Ca4RhN (C2/c) by DFT-r2SCAN => Fermi-level DOS projected onto Ca 3d orbitals (per eV per Ca atom) 0.26, Fermi-level DOS projected onto Rh 4d orbitals (per eV per Rh atom) 0.18, Fermi-level DOS projected onto N 2p orbitals (per eV per N atom) 0.21
tetragonal Al2Zn2Sc (I4/mmm, no. 139) by DFT-r2SCAN => real dielectric function ε1(633 nm) 2.5, imaginary dielectric function ε2(633 nm) 27
triclinic Ca2MgCr2O8·2H2O (P-1, no. 2) by r²SCAN+U => magnitude of CQ(Mg) 5.08 MHz, highest pure quadrupole resonance frequency of magnesium 1.48 MHz, principal component of the electric field gradient at the chromium site 7.85 ×10²¹ V/m², (Vxx − Vyy)/Vzz at the Cr site 0.53, magnitude of CQ(Cr) 28.5 MHz, highest pure quadrupole resonance frequency of chromium 14.9 MHz
monoclinic Sc4CPS2 (P2/m, no. 10) by DFT-r2SCAN => elastic stiffness constant C46 14.3 GPa
In2GaSb3 (Imm2) by DFT-PBEsol => lowest zone-center optical phonon frequency (negative if imaginary) 41.83 cm^-1
Sr2Mn2OTe2F2 (I4/mmm), -1.5% uniaxial strain along [110] by DFT-r2SCAN => volume 20.1 Å³ per atom
Pr2O3 (Ia-3) by DFT-r2SCAN => high-frequency dielectric constant 4.01, ionic part of the relative permittivity 10.6, RI 2.00, n_max − n_min 0.000, sub-bandgap reflectance 0.111, high-frequency polarizability α∞ 10.7 Å³ per formula unit
tetragonal PdTa (P4/nmm, no. 129) by DFT-r2SCAN => incompressibility 221 GPa
triclinic In2HgTeS3 (P1, no. 1) by r²SCAN+rVV10 => average Hg Bader charge 0.44 e, average In Bader charge 1.19 e, average Te Bader charge -0.32 e, average S Bader charge -0.84 e
ScPd6Zn5 (Cmmm) by DFT-r2SCAN => interband ε2 at 3 eV 13, interband ε2 at 5 eV 6.9
orthorhombic Fe5B6 (Cmmm, no. 65) by DFT-r2SCAN => average Fe Bader charge 0.58 e, average B Bader charge -0.48 e
rhombohedral TiBaO3 (R3m, no. 160), at 10 GPa by DFT-PBEsol => incompressibility 224 GPa [measured: TiBaO3 (rhombohedral perovskite, R3m): bulk modulus = 124 GPa (175 K, high-pressure neutron powder diffraction)]